Calculated properties

- rhombohedral C1 O3 Rb1 (R-3c, no. 167), -3.6% biaxial strain in the (11-20) plane, other dimensions held: PET-OMat-S (machine-learned potential) lowest optical-branch frequency at the BZ center (negative for an imaginary mode) -34.29 1/cm
- triclinic C28H24N2S2 (P-1, no. 2): r²SCAN+rVV10 shortest C–H distance 1.08 Å, shortest C–N distance 1.29 Å, nearest-neighbour C–C distance 1.38 Å, shortest C–S distance 1.76 Å
- SrSi7P10 (P1): r2SCAN hole effective mass at 33° from the c axis 0.70 mₑ, valence-band hole effective mass at an angle of 8° to the reciprocal axis a* 1.5 mₑ, hole effective mass at 35° from the normal to the ac plane 4.9 mₑ
- monoclinic ordered Ge0.5Si5.5C (Cm, no. 8): PBEsol density of states within about 0.4 eV of the Fermi energy 0.077 states/eV per atom
- trigonal Ca2 N2 Zr1 (P-3m1, no. 164): r²SCAN with the coupling to phonons Sommerfeld coefficient γ (r2SCAN, SOC-corrected where applicable) 5.07 mJ/(mol K²)
- orthorhombic Au1 Mo5 Ta6 (Immm, no. 71): r2SCAN density of states at the Fermi energy including spin-orbit interaction 0.48 per eV per atom
- tetragonal Ag2 Au2 Cu1 (I4mm, no. 107), on the lattice of Ag2CuIn2: vdW-DF3-opt1 density of states within about 0.2 eV of the Fermi energy 0.326 states/eV per atom
- rhombohedral As1 Au1 Sb2 (R-3m, no. 166): r2SCAN imaginary part of the interband dielectric function at 3 eV 5.1, imaginary part of the interband dielectric function at 5 eV 1.9
- orthorhombic Cs1 Se3 Tb1 Zn1 (Cmcm, no. 63): r²SCAN+rVV10 average Cs vibrational frequency ω_av 58 1/cm, average Tb vibrational frequency ω_av 103 1/cm, average Zn vibrational frequency ω_av 142 1/cm, average Se vibrational frequency ω_av 139 1/cm
- Hg3In3As2PSe3 (Cm), +1.5% biaxial strain in the (010) plane: AM05 cell volume per atom 29.1 Å³ per atom
- trigonal S2 Te2 W1 Zr1 (P3m1, no. 156), at 2 GPa: r²SCAN+rVV10 cell volume per atom 22.8 Å³ per atom
- Y2SnF8 (C2/m): r2SCAN energy separation between the two highest valence bands 1.19 eV
- orthorhombic Cd1 Na1 O4 V1 (Cmcm, no. 63), (110)-oriented surface, O termination above V, Na and 2 O, from the bulk band edges: HSE06 surface electron affinity 3.20 eV
- MnGa4Al (I4/mcm): r2SCAN density of electronic states at ε_F 0.41 per eV per atom
- rhombohedral As2 Ge1 Se4 (R-3m, no. 166), free holes: r²SCAN with spin–orbit coupling (remark: The undoped crystal's own electrons and holes change the coefficient by 10 μV/K or more up to 10¹⁸ per cm³ at 600 K and up to 10¹⁹ at 900 K, and the second set's often at heavier doping and lower temperature too. Those values, of which some even have their sign reversed, hang on the gap, and on giving electrons and holes the same relaxation time. r2SCAN usually makes a gap too narrow. HSE06 gives these bands a gap of 0.75 eV) thermoelectric power (TEP) at 900 K with doping of 1e+19 per cubic centimetre 294 μV K⁻¹, thermoelectric power (TEP) at 900 K with doping of 1e+20 per cubic centimetre 327 μV K⁻¹, thermoelectric power (TEP) at 900 K with doping of 1e+21 per cubic centimetre 146 μV K⁻¹
- RbNaOsF6 (P312): r2SCAN site-projected magnetic moment of Os 1.01 μB
- tetragonal magnesium molybdate (P4/nbm, no. 125): HSE06 lowest photon energy hν with α ≥ 10 μm⁻¹ 4.387 eV, 589 nm reflectivity 15.73 %, index of refraction n for 589 nm light 2.315, k at 589 nm 0.000, index of refraction n for 193 nm light 2.239, k at 193 nm 1.075 [measured: MgMoO4 (C2/m): refractive index 1.82 (powder, at 589 nm, least principal value, grain immersion in white light)]
- orthorhombic In1 Mg5 Sn6 (Immm, no. 71): r2SCAN L* 91, CIE a* 2, CIELAB b* (+ yellow, − blue) 1, CIE 1976 a,b chroma 2
- hexagonal iridium monoboride (P63/mmc, no. 194): r²SCAN+SOC E_form -0.19 eV/atom
- monoclinic Cl8 Fe2 Pb1 (C2/m, no. 12): r²SCAN+U+rVV10 principal component of the electric field gradient at the lead site -12.0 ×10²¹ V/m², EFG asymmetry parameter η at the Pb site 0.69, principal component of the electric field gradient at the iron site -4.49 ×10²¹ V/m², EFG asymmetry parameter η at the Fe site 0.21
- Cd (0001)/zircon-structured YVO4 (110): r²SCAN+rVV10 with HSE06 band edges Schottky barrier to the conduction band 0.303 eV
- trigonal Ir2 Ru1 (P-3m1, no. 164): r2SCAN rigidity modulus 242 GPa, Young's modulus E 595 GPa, transverse contraction ratio 0.23, volumetric mass density 19.2 g/cm^3, hydrostatic bulk modulus 365 GPa, universal anisotropy index A^U 0.22
- tetragonal Ag1 Al2 Na1 Te4 (I-4, no. 82): r²SCAN+rVV10 conduction-band effective mass parallel to the ab plane 0.18 mₑ, electron m* (∥ c) 0.22 mₑ
- Sr8Au2N (C2/m): r²SCAN+rVV10 principal component of the electric field gradient at the nitrogen site -1.34 ×10²¹ V/m², EFG asymmetry parameter η at the N site 0.24, magnitude of the N quadrupole coupling constant 0.663 MHz, highest zero-field quadrupole resonance frequency of the N nuclei 0.537 MHz